1. LiBaSn2 (space group Cmcm, #63): DFT-PBEsol bulk resistivity at room temperature 77.9 μΩ·cm
2. Ca2AlSbO6 (space group P2_1/c, #14): DFT-HSE06 HSE06 bulk modulus 183 GPa, modulus of rigidity from HSE06 106 GPa, E (HSE06) 266 GPa
3. W2Mo3S10 (space group Cm, #8): DFT-HSE06 computed energy band gap 1.48 eV [lab value: Mo0.6W0.4S2 (alloy, P63/mmc): optical gap = 1.83 eV (film, 5.2 nm, A exciton peak in optical transmission)]
4. t-ZrO2, at 5 GPa: HSEsol computed lowest direct band-gap energy E_dir 5.809 eV [lab value: ZrO2 (tetragonal, P42/nmc): smallest direct gap = 5.87 eV (film, nanostructure, 5 nm layers in Al2O3 nanolaminate, Al2O3 absorption subtracted, optical transmission and reflection)]
5. NiOsO3(OH) (space group Pc, #7): r²SCAN+U density ρ 8.00 g cm⁻³, energy above the lowest-energy combination of other phases 38 meV atom⁻¹
6. Ba2Ir3PtSn4 (space group P4mm, #99): DFT-PBE density ρ 10.55 g cm⁻³, energy above the lowest-energy combination of other phases 14 meV atom⁻¹, cohesive energy 4.90 eV/atom, total DOS at the Fermi energy 0.66 per eV per atom
7. K3Ba3AsP2 (space group Cmcm): r²SCAN+rVV10 (remark: without LO-TO splitting) ω_max(Γ) 206 cm⁻¹
8. Heusler YCu2In: PET-OMAD-S (machine-learned potential) (remark: without LO-TO splitting) ω_max(Γ) 191 cm⁻¹
9. LaAuGa (space group P63/mmc): PET-OMat-S (machine-learned potential) minimum optical phonon frequency ω_min at the Γ point (imaginary modes negative) 14.12 cm⁻¹
10. LuHg3 (space group Cmcm, #63): PBEsol with the coupling to phonons electronic heat capacity coefficient γel 6.20 mJ/(mol K²)
11. wurtzite AlSb (10-10) surface, 7.5 Å thick film: HSE06@PBE computed lowest direct band-gap energy E_dir 1.698 eV [lab value: bulk AlSb (zincblende, F-43m): smallest direct gap = 2.3 eV (295 K, critical point E0, electroreflectance)]
12. ScCo2 (space group Fd-3m): r²SCAN+rVV10 volume 13.5 Å3/atom [lab value: volume = 13.63 Å³/atom (diffraction)]
13. double perovskite La2NiMnO6 (space group P2_1/c, #14): r²SCAN+U fit to orders magnon bandwidth W from a fit to the energies of magnetic configurations 169 meV, Weiss constant from a fit to ordered spin states 350 K [lab value: La2NiMnO6 (double perovskite): Curie-Weiss temperature = 274 K (ceramic, Curie-Weiss fit)]
14. CuZnSb (space group F-43m, #216): DFT-HSE06 computed energy band gap 0.00 eV
15. SrMnPt2(CN)4 (space group C2/m, #12): DFT-r2SCAN (remark: the magnetic order is undecided) maximum magnetic moment on an individual atom 4.23 Bohr magnetons, magnetization 0.00 T, absolute DOS spin polarization at EF 0.0 %, energetic preference for ferromagnetism over the lowest-lying alternative ordering -1 meV per magnetic atom
16. Bi2O2S (space group Pnnm, #58): r²SCAN+rVV10 O p character of the valence band edge 18 %